Simulation summary

Compound  Symmetry  Case  Method  Result  experiment
PuRh$_{3}$  Pm$\bar{3}$m, cubic  -  r²SCAN  E above hull 0.0 meV atom⁻¹; energy of cohesion 5.41 eV per atom; D(E$_{F}$) 0.83 per eV per atom; unenhanced Sommerfeld coefficient γ 7.80 mJ/(mol K²); crystal density 14.15 g/cc; formation energy E$_{f}$ calculated with spin–orbit coupling (SOC) -0.579 eV per atom  formation enthalpy = -0.513 eV/atom (298 K, Knudsen effusion mass spectrometry)
La$_{4}$Co$_{3}$Zn  Pmm2, orthorhombic  constrained to the La$_{4}$Pt$_{3}$Zn lattice  PBEsol+DMFT  Sommerfeld constant 40.576 mJ/(mol K²)  -
La$_{8}$Te  P$\bar{6}$2m, hexagonal  -  r²SCAN  E above hull 43 meV atom⁻¹; energy of cohesion 4.11 eV per atom; D(E$_{F}$) 1.34 per eV per atom; unenhanced Sommerfeld coefficient γ 28.44 mJ/(mol K²); crystal density 6.19 g/cc; formation energy E$_{f}$ calculated with spin–orbit coupling (SOC) -0.363 eV per atom  -
Ti$_{3}$VGe$_{2}$C$_{2}$  P3m1, trigonal  -  r²SCAN  E above hull 11 meV atom⁻¹; energy of cohesion 6.01 eV per atom; D(E$_{F}$) 0.44 per eV per atom; unenhanced Sommerfeld coefficient γ 8.32 mJ/(mol K²); crystal density 5.86 g/cc  -
Zr$_{12}$Co$_{6}$Bi  Im$\bar{3}$, cubic  -  r²SCAN  E above hull 122 meV atom⁻¹; energy of cohesion 5.36 eV per atom; D(E$_{F}$) 1.14 per eV per atom; unenhanced Sommerfeld coefficient γ 50.9 mJ/(mol K²); crystal density 7.42 g/cc; formation energy E$_{f}$ calculated with spin–orbit coupling (SOC) -0.151 eV per atom  -
fcc Rh  -  -  PBEsol+DMFT  Sommerfeld constant 3.777 mJ/(mol K²)  Sommerfeld coefficient = 4.7 mJ/(mol K²) (fcc)
BaN$_{2}$  I4/mmm, tetragonal  -  r²SCAN  lowest zone-center optical phonon frequency (negative if imaginary) 221.2 1/cm; directionally averaged linear coefficient of thermal expansion (CTE) at room temperature 15.98 ppm/K; linear thermal expansivity normal to the c-axis at room temperature 18.87 ppm/K; linear thermal expansion coefficient parallel to the c axis at room temperature 10.20 ppm/K; Grüneisen parameter at room temperature 1.584; constant-pressure heat capacity (Cp) at room temperature 63.39 J/(mol K)  -
Y3Pt4Ge4  Immm  -  r²SCAN  E above hull 46 meV atom⁻¹; energy of cohesion 5.66 eV per atom; D(E$_{F}$) 0.34 per eV per atom; unenhanced Sommerfeld coefficient γ 8.9 mJ/(mol K²); crystal density 10.86 g/cc; formation energy E$_{f}$ calculated with spin–orbit coupling (SOC) -1.043 eV per atom  -
Ca3Ga3SbSi2O14  P321  -  r²SCAN  C$_{V}$,m at 50 K 69 J/(mol K); C$_{V}$,m at 100 K 175 J/(mol K); C$_{V}$,m at 200 K 322 J/(mol K); C$_{V}$,m at 298 K 409 J/(mol K); C$_{V}$,m at 600 K 515 J/(mol K); C$_{V}$,m at 1000 K 552 J/(mol K)  -
AuSbSe  Cm, monoclinic  -  r2SCAN+rVV10  E above hull 38 meV atom⁻¹; energy of cohesion 3.24 eV per atom; D(E$_{F}$) 0.22 per eV per atom; unenhanced Sommerfeld coefficient γ 1.56 mJ/(mol K²); crystal density 9.03 g/cc; formation energy E$_{f}$ calculated with spin–orbit coupling (SOC) -0.131 eV per atom  -
CaTeO4  Pbcn  -  r²SCAN  C$_{V}$,m at 50 K 15.6 J/(mol K); C$_{V}$,m at 100 K 44.4 J/(mol K); C$_{V}$,m at 200 K 87.0 J/(mol K); C$_{V}$,m at 298 K 111.0 J/(mol K); C$_{V}$,m at 600 K 137.4 J/(mol K); C$_{V}$,m at 1000 K 144.6 J/(mol K)  -
Ba$_{2}$CuAgP$_{2}$  P$\bar{6}$m2, hexagonal  -  r2SCAN+rVV10  E above hull 26 meV atom⁻¹; energy of cohesion 4.01 eV per atom; D(E$_{F}$) 0.03 per eV per atom; unenhanced Sommerfeld coefficient γ 0.48 mJ/(mol K²); crystal density 5.74 g/cc  -
Ca$_{3}$Sn$_{2}$N$_{2}$  I4/mmm, tetragonal  -  r2SCAN, harmonic, at constant volume  harmonic heat capacity at 298 K by r2SCAN 154.7 J/(mol K)  -
Ca$_{2}$Ag$_{3}$Sn$_{4}$  Fmmm, orthorhombic  -  r²SCAN  E above hull 130 meV atom⁻¹; energy of cohesion 3.12 eV per atom; D(E$_{F}$) 0.39 per eV per atom; unenhanced Sommerfeld coefficient γ 8.28 mJ/(mol K²); crystal density 6.68 g/cc; formation energy E$_{f}$ calculated with spin–orbit coupling (SOC) -0.246 eV per atom  -
Mo$_{2}$P$_{3}$  P$\bar{6}$m2, hexagonal  under biaxial strain of +1.5% in the (0001) plane  PBEsol+DMFT  Sommerfeld constant 2.705 mJ/(mol K²)  -
Pt$_{13}$In$_{9}$ with 4 of 9 In atoms replaced by Ga  -  -  r²SCAN  ΔV/V on formation from the elements -9.28 %; formation enthalpy -0.554 eV/atom; ΔE vs. competing phases 0.048 eV/atom  -
Zr$_{2}$Ni$_{2}$Ag  P4/mbm, tetragonal  -  PBEsol+DMFT  Sommerfeld constant 8.785 mJ/(mol K²)  -
LaNbRu$_{2}$  P4/mmm, tetragonal  -  r²SCAN  E above hull 104 meV atom⁻¹; energy of cohesion 5.94 eV per atom; D(E$_{F}$) 0.83 per eV per atom; unenhanced Sommerfeld coefficient γ 7.84 mJ/(mol K²); crystal density 9.59 g/cc  -
VHfTaS$_{6}$  R3, rhombohedral  -  PBEsol+DMFT  Sommerfeld constant 92.97 mJ/(mol K²)  -
doubly substituted Au$_{10}$In$_{3}$ (Au → Pt at 2 of 20 Au sites, In → Sb at 1 of 6 In sites)  -  -  r²SCAN  ΔV/V on formation from the elements -6.87 %; formation enthalpy -0.1308 eV/atom; ΔE vs. competing phases 0.0490 eV/atom  -
Mo2AlC  R-3m  on the lattice of Ti2AlC  PBEsol+DMFT  Sommerfeld constant 13.468 mJ/(mol K²)  -
ScIr$_{4}$Zn$_{8}$  I4/mmm, tetragonal  -  r²SCAN  E above hull 67 meV atom⁻¹; energy of cohesion 3.76 eV per atom; D(E$_{F}$) 0.35 per eV per atom; unenhanced Sommerfeld coefficient γ 10.8 mJ/(mol K²); crystal density 11.18 g/cc; formation energy E$_{f}$ calculated with spin–orbit coupling (SOC) -0.340 eV per atom  -
Co2Ni2Cu  P-3m1  -  r²SCAN  E above hull 31 meV atom⁻¹; energy of cohesion 4.52 eV per atom; D(E$_{F}$) 0.63 per eV per atom; unenhanced Sommerfeld coefficient γ 7.45 mJ/(mol K²); crystal density 9.23 g/cc  -
Mo$_{2}$C  P$\bar{3}$1m, trigonal  -  r2SCAN with the coupling to phonons  electronic heat capacity coefficient γ$_{el}$ (r2SCAN functional) 9.14 mJ/(mol K²)  Mo2C (Pbcn): Sommerfeld coefficient = 5.61 mJ/(mol K²) (at a low temperature, from the heat capacity, on a polycrystal)
La$_{4}$BiSb$_{2}$Te  P2/m, monoclinic  -  r2SCAN+rVV10  E above hull 0.0 meV atom⁻¹; energy of cohesion 5.03 eV per atom; D(E$_{F}$) 0.29 per eV per atom; unenhanced Sommerfeld coefficient γ 5.52 mJ/(mol K²); crystal density 6.75 g/cc; formation energy E$_{f}$ calculated with spin–orbit coupling (SOC) -1.580 eV per atom  -
La$_{6}$Rh$_{2}$PtN  R3, rhombohedral  -  r²SCAN  E above hull 96 meV atom⁻¹; energy of cohesion 5.34 eV per atom; D(E$_{F}$) 0.80 per eV per atom; unenhanced Sommerfeld coefficient γ 18.8 mJ/(mol K²); crystal density 7.36 g/cc; formation energy E$_{f}$ calculated with spin–orbit coupling (SOC) -0.833 eV per atom  -
Ba$_{2}$Pt$_{4}$Zn$_{5}$  Fmmm, orthorhombic  -  r²SCAN  E above hull 54 meV atom⁻¹; energy of cohesion 3.75 eV per atom; D(E$_{F}$) 0.26 per eV per atom; unenhanced Sommerfeld coefficient γ 6.7 mJ/(mol K²); crystal density 10.02 g/cc; formation energy E$_{f}$ calculated with spin–orbit coupling (SOC) -0.610 eV per atom  -
Fe3Co  Immm  -  r²SCAN  E above hull 2 meV atom⁻¹; energy of cohesion 4.81 eV per atom; D(E$_{F}$) 0.34 per eV per atom; unenhanced Sommerfeld coefficient γ 3.16 mJ/(mol K²); crystal density 8.17 g/cc  -
Tm$_{2}$Zr$_{5}$Nb  Amm2, orthorhombic  -  r2SCAN, quasi-harmonic to first order, at constant pressure, with the electrons' part, if any  r2SCAN-calculated heat capacity Cp at room temperature 200.0 J/(mol K)  -
CoNi6Ga  P4/mmm  -  r²SCAN  E above hull 11 meV atom⁻¹; energy of cohesion 4.57 eV per atom; D(E$_{F}$) 0.69 per eV per atom; unenhanced Sommerfeld coefficient γ 13.04 mJ/(mol K²); crystal density 9.19 g/cc  -
Cs2CuNiAs2  P1  -  PBEsol+DMFT  Sommerfeld constant 10.446 mJ/(mol K²)  -
Y6ZnSn2  P-62m  -  r²SCAN  E above hull 15 meV atom⁻¹; energy of cohesion 4.22 eV per atom; D(E$_{F}$) 0.52 per eV per atom; unenhanced Sommerfeld coefficient γ 10.98 mJ/(mol K²); crystal density 5.44 g/cc; formation energy E$_{f}$ calculated with spin–orbit coupling (SOC) -0.590 eV per atom  -